DFT results

## beta-GaSe (P6$_3$/mmc, No. 194), +1.5% uniaxial deformation along [1$\bar{1}$00]
r2SCAN+D3(BJ) results
V/N: 25 Å³/atom
experiment: unstrained GaSe (P63/mmc): volume = 24.24 Å³/atom (diffraction)

## ScNbN$_2$ (P6$_3$/mmc, No. 194)
r2SCAN+rVV10 results
V/N: 11 Å³/atom

## Ba$_3$Ag$_2$Ga$_4$ (C2/m, No. 12)
r²SCAN results
V/N: 29 Å³/atom

## NiGe$_2$O$_6$ (P4$_2$/mnm, No. 136)
r²SCAN results
V/N: 9 Å³/atom

## Sc$_2$Ir$_5$Sn (Pbam, No. 55)
r²SCAN results
V/N: 16 Å³/atom

## BaYCo$_4$O$_7$ (Cmc2$_1$, No. 36)
r2SCAN+U results
V/N: 14 Å³/atom
experiment: BaYCo4O7 (P63mc): volume = 13.54 Å³/atom (diffraction)

## InNbO$_4$ (P2$_1$2$_1$2, No. 18)
HSE results
V/N: 12 Å³/atom
experiment: InNbO4 (P2/c): volume = 11.96 Å³/atom (diffraction)

## Mn$_3$Fe (Immm, No. 71)
r²SCAN results
V/N: 13 Å³/atom

## CaGa$_2$SnO$_6$ (R3, No. 146)
r²SCAN results
V/N: 11 Å³/atom

## YAgCuIn (Imm2)
PET-MAD-S 1.6 (machine-learned potential) results
V/N: 20 Å³/atom

## Ti$_3$Ru$_3$IrPt$_2$Sn$_3$ (Imm2, No. 44)
HSEsol results
V/N: 15 Å³/atom

## rock-salt BaO, spin polarisation off
r2SCAN+rVV10 results
V/N: 21 Å³/atom

## La$_2$Rh (Pnma, No. 62)
r²SCAN results
V/N: 28 Å³/atom

## Ba$_3$Ga$_2$Sn$_4$ (C2/m, No. 12)
r²SCAN results
V/N: 32 Å³/atom

## Lu2ZrS5 (Pnma)
r2SCAN+rVV10 results
V/N: 19 Å³/atom

## Li$_2$ReI$_6$ (P$\bar{3}$1m, No. 162)
r2SCAN+rVV10 results
remark: not the ground state
V/N: 33 Å³/atom

## SrNiO$_3$ (P6$_3$mc, No. 186)
PET-MAD-S 1.6 (machine-learned potential) results
V/N: 12 Å³/atom

## TaMnAl6 (P4/mmm)
r²SCAN results
V/N: 15 Å³/atom

## ordered InTe$_{0.5}$S$_{0.5}$ (Pmn2$_1$, No. 31)
GGA-PBEsol results
V/N: 27 Å³/atom

## AuNdO$_2$ (R$\bar{3}$m, No. 166)
SevenNet-0 (machine-learned potential) results
V/N: 16 Å³/atom

## AgHgZn (I4mm, No. 107)
r2SCAN+rVV10 results
V/N: 17 Å³/atom

## LaY$_2$Ni$_4$Ga$_2$ (C2/m, No. 12)
r²SCAN results
V/N: 18 Å³/atom

## ordered EuMg$_{0.5}$Zn$_{0.5}$Al$_3$ (C222, No. 21), under biaxial strain of +1.5% in the (100) plane
PET-OMat-S (machine-learned potential) results
V/N: 22 Å³/atom

## TaV$_2$Sn (P4/mmm, No. 123)
r²SCAN results
V/N: 17 Å³/atom

## Nb$_2$FeSi$_3$ (P6$_3$/mmc, No. 194)
r²SCAN results
V/N: 13 Å³/atom

## Cs$_2$GeO$_2$ (P$\bar{1}$, No. 2)
r2SCAN+rVV10 results
V/N: 25 Å³/atom

## LaNi2Cu2 (I4/mmm)
r²SCAN results
V/N: 16 Å³/atom

## AuCr$_2$Te$_4$ (Fd$\bar{3}$m, No. 227)
r2SCAN+rVV10 results
V/N: 26 Å³/atom

## La$_3$MgS$_4$ (R$\bar{3}$m, No. 166)
r²SCAN results
V/N: 24 Å³/atom

## Cu$_7$Si (Fm$\bar{3}$m, No. 225), +0.5% uniaxial deformation along [110]
HSE results
V/N: 12 Å³/atom

## YZrN$_2$ (R$\bar{3}$m, No. 166)
LDA results
V/N: 13 Å³/atom

## Ta$_6$AlSn (Pm$\bar{3}$, No. 200)
r²SCAN results
V/N: 18 Å³/atom